First-principles data

When MgSe (phase not stated) at ambient pressure is measured, the standard entropy is 62.8 J/(mol K) (298 K). When MgSe (rock salt, Fm-3m) at ambient pressure is measured, the heat capacity is 47.98 J/(mol K) (298 K). DFT-PBEsol gives zinc-blende MgSe [F-43m] (at 0.5 GPa) a mean linear expansion coefficient α at 300 K of 3.786 ppm/K, a thermodynamic Grüneisen parameter γth at 300 K of 0.388, a constant-pressure heat capacity (Cp) at 300 K of 45.92 J/(mol K) and a S(298.15 K) of 66.18 J/(mol K).
DFT-PBEsol predicts that chalcopyrite InCuS₂ [I4̄2d, tetragonal] has a mean linear expansion coefficient α at 300 K of 6.744 ppm/K, a thermodynamic Grüneisen parameter γth at 300 K of 0.836, a constant-pressure heat capacity (Cp) at 300 K of 91.88 J/(mol K) and a S(298.15 K) of 132.48 J/(mol K).
DFT-PBEsol gives Al₂Pd [P6̄2m, hexagonal] a mean linear expansion coefficient α at 300 K of 15.24 ppm/K, a thermodynamic Grüneisen parameter γth at 300 K of 2.240, a constant-pressure heat capacity (Cp) at 300 K of 71.31 J/(mol K), a S(298.15 K) of 88.74 J/(mol K) and a lowest ω_opt(Γ) (< 0 if imaginary) of 34.38 cm-1.
DFT-PBEsol predicts that HgSr [Pm3̄m, cubic] has a mean linear expansion coefficient α at 300 K of 23.03 ppm/K, a thermodynamic Grüneisen parameter γth at 300 K of 1.694, a constant-pressure heat capacity (Cp) at 300 K of 51.92 J/(mol K) and a S(298.15 K) of 108.52 J/(mol K).
In the lab, SrH2 (Pnma) shows a heat capacity of 9.61 cal/(mol K) (298.15 K) and a standard entropy of 11.9 cal/(mol K) (298.15 K). PET-OMAD-S (machine-learned potential) predicts that SrH₂ [Fm3̄m, cubic] has a mean linear expansion coefficient α at 300 K of 13.96 ppm/K, a thermodynamic Grüneisen parameter γth at 300 K of 1.081, a constant-pressure heat capacity (Cp) at 300 K of 42.48 J/(mol K) and a S(298.15 K) of 48.63 J/(mol K).
Experimentally, GaSb (F-43m) at ambient pressure has a Grüneisen parameter of 0.75 (high-temperature value, thermal expansion) and a standard entropy of 76.1 J/(mol K) (298 K). Experimentally, GaSb (zincblende, F-43m) at ambient pressure has a linear thermal expansion coefficient of 6.9 10⁻⁶/K (300 K) and a heat capacity of 48.6 J/(mol K) (single crystal, 298 K). PET-OMAD-S (machine-learned potential) gives zinc-blende GaSb [F-43m] (at 2 GPa) a mean linear expansion coefficient α at 300 K of 4.172 ppm/K, a thermodynamic Grüneisen parameter γth at 300 K of 0.502, a constant-pressure heat capacity (Cp) at 300 K of 47.54 J/(mol K) and a S(298.15 K) of 77.74 J/(mol K).
Experimentally, HfSiO4 (I41/amd) has a linear thermal expansion coefficient of 2.77 10⁻⁶/K (polycrystal, 298 K, high-temperature XRD). DFT-PBEsol gives HfSiO₄ [I4₁/amd, tetragonal] a mean linear expansion coefficient α at 300 K of 2.757 ppm/K, a thermodynamic Grüneisen parameter γth at 300 K of 0.739, a constant-pressure heat capacity (Cp) at 300 K of 101.04 J/(mol K) and a S(298.15 K) of 91.20 J/(mol K).
Experimentally, ZrC (Fm-3m) has a linear thermal expansion coefficient of 6.73 10⁻⁶/K (B1), a heat capacity of 37.9 J/(mol K) (298 K) and a standard entropy of 7.96 cal/(mol K) (single crystal, 298.15 K). PET-OMAD-S (machine-learned potential) predicts that rock-salt ZrC [Fm-3m] has a mean linear expansion coefficient α at 300 K of 4.380 ppm/K, a thermodynamic Grüneisen parameter γth at 300 K of 1.215, a constant-pressure heat capacity (Cp) at 300 K of 38.22 J/(mol K) and a S(298.15 K) of 34.44 J/(mol K).
When CoAl (cubic, Pm-3m) is measured, the standard entropy is 54.4 J/(mol K) (298 K). PET-OMAD-S (machine-learned potential) predicts that CoAl [R-3m] has a mean linear expansion coefficient α at 300 K of 9.592 ppm/K, a thermodynamic Grüneisen parameter γth at 300 K of 1.636, a constant-pressure heat capacity (Cp) at 300 K of 43.48 J/(mol K) and a S(298.15 K) of 42.36 J/(mol K).
DFT-r2SCAN predicts that Mo3C2P [R32] has a mean linear expansion coefficient α at 300 K of 4.882 ppm/K, a thermodynamic Grüneisen parameter γth at 300 K of 1.572, a constant-pressure heat capacity (Cp) at 300 K of 117.00 J/(mol K) and a S(298.15 K) of 100.68 J/(mol K).
PET-OMAD-S (machine-learned potential) gives Nb6BiSb [Pm-3] a mean linear expansion coefficient α at 300 K of 8.273 ppm/K, a thermodynamic Grüneisen parameter γth at 300 K of 1.883, a constant-pressure heat capacity (Cp) at 300 K of 192.80 J/(mol K) and a S(298.15 K) of 273.12 J/(mol K).
DFT-PBEsol predicts that CuAgAl2Se4 [I-4] has a mean linear expansion coefficient α at 300 K of 5.572 ppm/K, a thermodynamic Grüneisen parameter γth at 300 K of 0.669, a constant-pressure heat capacity (Cp) at 300 K of 185.12 J/(mol K) and a S(298.15 K) of 285.28 J/(mol K).
DFT-PBEsol predicts that PtIrMo₆ [Pm3̄, cubic] has a mean linear expansion coefficient α at 300 K of 6.799 ppm/K, a thermodynamic Grüneisen parameter γth at 300 K of 2.270, a constant-pressure heat capacity (Cp) at 300 K of 198.08 J/(mol K) and a S(298.15 K) of 281.28 J/(mol K).
PET-OMAD-S (machine-learned potential) gives blue gold (In₂Au) a mean linear expansion coefficient α at 300 K of 20.71 ppm/K, a thermodynamic Grüneisen parameter γth at 300 K of 2.410, a constant-pressure heat capacity (Cp) at 300 K of 76.71 J/(mol K) and a S(298.15 K) of 142.92 J/(mol K).
In the lab, TiS2 (A (low-temperature solid), P-3m1) shows a heat capacity of 67.91 J/(mol K) (298 K). In the lab, TiS2 (C6 (CdI2 type), P-3m1) shows a linear thermal expansion coefficient of 9.6 10⁻⁶/K (along a, 298 K, near-stoichiometric, slightly Ti-rich). In the lab, TiS2 (P-3m1) shows a standard entropy of 78.4 J/(mol K) (298.15 K). DFT (LDA) predicts that cubic TiS2 [Fd-3m] has a mean linear expansion coefficient α at 300 K of 13.45 ppm/K, a thermodynamic Grüneisen parameter γth at 300 K of 1.156, a constant-pressure heat capacity (Cp) at 300 K of 67.20 J/(mol K) and a S(298.15 K) of 74.67 J/(mol K).
Measurements on CdGeP2 (I-42d) find a linear thermal expansion coefficient of 3.2 10⁻⁶/K (300 K) and a standard entropy of 135.6 J/(mol K). DFT-PBEsol gives chalcopyrite CdGeP₂ a mean linear expansion coefficient α at 300 K of 4.958 ppm/K, a thermodynamic Grüneisen parameter γth at 300 K of 0.654, a constant-pressure heat capacity (Cp) at 300 K of 89.40 J/(mol K) and a S(298.15 K) of 121.76 J/(mol K).
Experimentally, HfC (Fm-3m) has a linear thermal expansion coefficient of 6.3 10⁻⁶/K (polycrystal, 298 to 1273 K), a heat capacity of 36.2 J/(mol K) (ceramic) and a standard entropy of 39.5 J/(mol K) (cubic, 298 K). PET-OMAD-S (machine-learned potential) gives NaCl-type HfC a mean linear expansion coefficient α at 300 K of 6.545 ppm/K, a thermodynamic Grüneisen parameter γth at 300 K of 1.716, a constant-pressure heat capacity (Cp) at 300 K of 38.74 J/(mol K) and a S(298.15 K) of 41.92 J/(mol K).
DFT-PBEsol predicts that InGa3N4 [P-43m] has a mean linear expansion coefficient α at 300 K of 4.113 ppm/K, a thermodynamic Grüneisen parameter γth at 300 K of 0.858, a constant-pressure heat capacity (Cp) at 300 K of 147.12 J/(mol K) and a S(298.15 K) of 144.88 J/(mol K).
DFT-r2SCAN gives AlGaO₃ [R3̄, rhombohedral] a mean linear expansion coefficient α at 300 K of 5.896 ppm/K, a basal-plane linear expansion coefficient α⊥ at 300 K of 5.398 ppm/K, a linear expansion coefficient α∥c at 300 K of 6.893 ppm/K, a thermodynamic Grüneisen parameter γth at 300 K of 1.394, a constant-pressure heat capacity (Cp) at 300 K of 85.85 J/(mol K) and a S(298.15 K) of 64.50 J/(mol K).
DFT-r2SCAN gives Ga₂PN [Cm, monoclinic] a mean linear expansion coefficient α at 300 K of 5.251 ppm/K, a thermodynamic Grüneisen parameter γth at 300 K of 0.867, a constant-pressure heat capacity (Cp) at 300 K of 81.60 J/(mol K) and a S(298.15 K) of 87.68 J/(mol K).
In experiments on CdTe (F-43m), the linear thermal expansion coefficient is 4.9 10⁻⁶/K (zincblende, average), the Grüneisen parameter is 0.52 (high-temperature value, thermal expansion), the heat capacity is 49.2 J/(mol K) (cubic, 300 K) and the standard entropy is 100.4 J/(mol K) (298 K). DFT (LDA) gives zinc-blende CdTe [F-43m] a mean linear expansion coefficient α at 300 K of 4.392 ppm/K, a thermodynamic Grüneisen parameter γth at 300 K of 0.502, a constant-pressure heat capacity (Cp) at 300 K of 48.68 J/(mol K) and a S(298.15 K) of 92.96 J/(mol K).
DFT-r2SCAN predicts that CdCN₂ [R3̄m, rhombohedral] has a mean linear expansion coefficient α at 300 K of 9.688 ppm/K, a thermodynamic Grüneisen parameter γth at 300 K of 1.229, a constant-pressure heat capacity (Cp) at 300 K of 70.04 J/(mol K) and a S(298.15 K) of 83.24 J/(mol K).
Measurements on CaSe (Fm-3m) find a heat capacity of 11.5 cal/(mol K) (298.15 K) and a standard entropy of 67 J/(mol K) (single crystal, 298 K). DFT-PBEsol predicts that rock-salt CaSe has a mean linear expansion coefficient α at 300 K of 14.64 ppm/K, a thermodynamic Grüneisen parameter γth at 300 K of 1.467, a constant-pressure heat capacity (Cp) at 300 K of 48.48 J/(mol K) and a S(298.15 K) of 69.68 J/(mol K).
Measurements on TiMgO3 (R-3) find a linear thermal expansion coefficient of 9.2 10⁻⁶/K (313 to 673 K, commercial dielectric ceramic grade), a heat capacity of 91.88 J/(mol K) (298 K) and a standard entropy of 17.82 cal/(mol K) (geikielite, rhombohedral, 298 K). DFT-r2SCAN predicts that geikielite (TiMgO₃) [R3̄, rhombohedral] has a mean linear expansion coefficient α at 300 K of 7.621 ppm/K, a thermodynamic Grüneisen parameter γth at 300 K of 1.393, a constant-pressure heat capacity (Cp) at 300 K of 91.45 J/(mol K) and a S(298.15 K) of 72.05 J/(mol K).
When GeO2 (amorphous) is measured, the linear thermal expansion coefficient is 7.7 10⁻⁶/K. When GeO2 (phase not stated) is measured, the standard entropy is 13.21 cal/(mol K) (298 K). When GeO2 (rutile, P42/mnm) is measured, the Grüneisen parameter is 1.166 (293 K, thermal, from Hill average bulk modulus, ultrasonic pulse). When GeO2 (trigonal, C8 type, P3121) is measured, the heat capacity is 52.09 J/(mol K) (298 K). PET-OMAD-S (machine-learned potential) predicts that GeO₂ [Fddd, orthorhombic] has a mean linear expansion coefficient α at 300 K of 4.814 ppm/K, a thermodynamic Grüneisen parameter γth at 300 K of 0.910, a constant-pressure heat capacity (Cp) at 300 K of 53.16 J/(mol K) and a S(298.15 K) of 45.93 J/(mol K).
PET-OMAD-S (machine-learned potential) predicts that CaMg3Te4 [Pm-3m] has a mean linear expansion coefficient α at 300 K of 24.36 ppm/K, a thermodynamic Grüneisen parameter γth at 300 K of 2.187, a constant-pressure heat capacity (Cp) at 300 K of 201.92 J/(mol K) and a S(298.15 K) of 329.52 J/(mol K).
As measured, FeSi (P213) has a linear thermal expansion coefficient of 13 10⁻⁶/K (298 K), a heat capacity of 48.5 J/(mol K) (298 K) and a standard entropy of 11 cal/(mol K) (298 K). DFT (LDA) gives CsCl-type FeSi a mean linear expansion coefficient α at 300 K of 8.731 ppm/K, a thermodynamic Grüneisen parameter γth at 300 K of 2.046, a constant-pressure heat capacity (Cp) at 300 K of 42.64 J/(mol K) and a S(298.15 K) of 38.20 J/(mol K).
PET-OMAD-S (machine-learned potential) gives Os₂LuSi₂ [I4/mmm, tetragonal] a mean linear expansion coefficient α at 300 K of 8.033 ppm/K, a thermodynamic Grüneisen parameter γth at 300 K of 1.820, a constant-pressure heat capacity (Cp) at 300 K of 112.40 J/(mol K) and a S(298.15 K) of 158.20 J/(mol K).
PET-OMAD-S (machine-learned potential) predicts that Ca₃SrSe₄ [Pm3̄m, cubic] has a mean linear expansion coefficient α at 300 K of 16.09 ppm/K, a thermodynamic Grüneisen parameter γth at 300 K of 1.588, a constant-pressure heat capacity (Cp) at 300 K of 196.24 J/(mol K) and a S(298.15 K) of 296.96 J/(mol K).
When ZrN (Fm-3m) is measured, the linear thermal expansion coefficient is 7.24 10⁻⁶/K (fcc), the heat capacity is 40.4 J/(mol K) (B1, 298 K) and the standard entropy is 38.9 J/(mol K) (cubic, 298 K). DFT-PBEsol predicts that rock-salt ZrN [Fm3̄m, cubic] has a mean linear expansion coefficient α at 300 K of 6.071 ppm/K, a thermodynamic Grüneisen parameter γth at 300 K of 1.773, a constant-pressure heat capacity (Cp) at 300 K of 39.90 J/(mol K) and a S(298.15 K) of 37.30 J/(mol K).
Experimentally, InTe (I4/mcm) has a heat capacity of 50.68 J/(mol K) (298.15 K, adiabatic calorimetry) and a standard entropy of 105.7 J/(mol K) (298 K). DFT-PBEsol predicts that InTe [Immm, orthorhombic] has a mean linear expansion coefficient α at 300 K of 22.24 ppm/K, a thermodynamic Grüneisen parameter γth at 300 K of 2.378, a constant-pressure heat capacity (Cp) at 300 K of 51.44 J/(mol K) and a S(298.15 K) of 99.38 J/(mol K).
PET-OMAD-S (machine-learned potential) predicts that InLuB₂O₆ [R3̄, rhombohedral] has a mean linear expansion coefficient α at 300 K of 3.900 ppm/K, a thermodynamic Grüneisen parameter γth at 300 K of 0.608, a constant-pressure heat capacity (Cp) at 300 K of 167.9 J/(mol K) and a S(298.15 K) of 181.6 J/(mol K).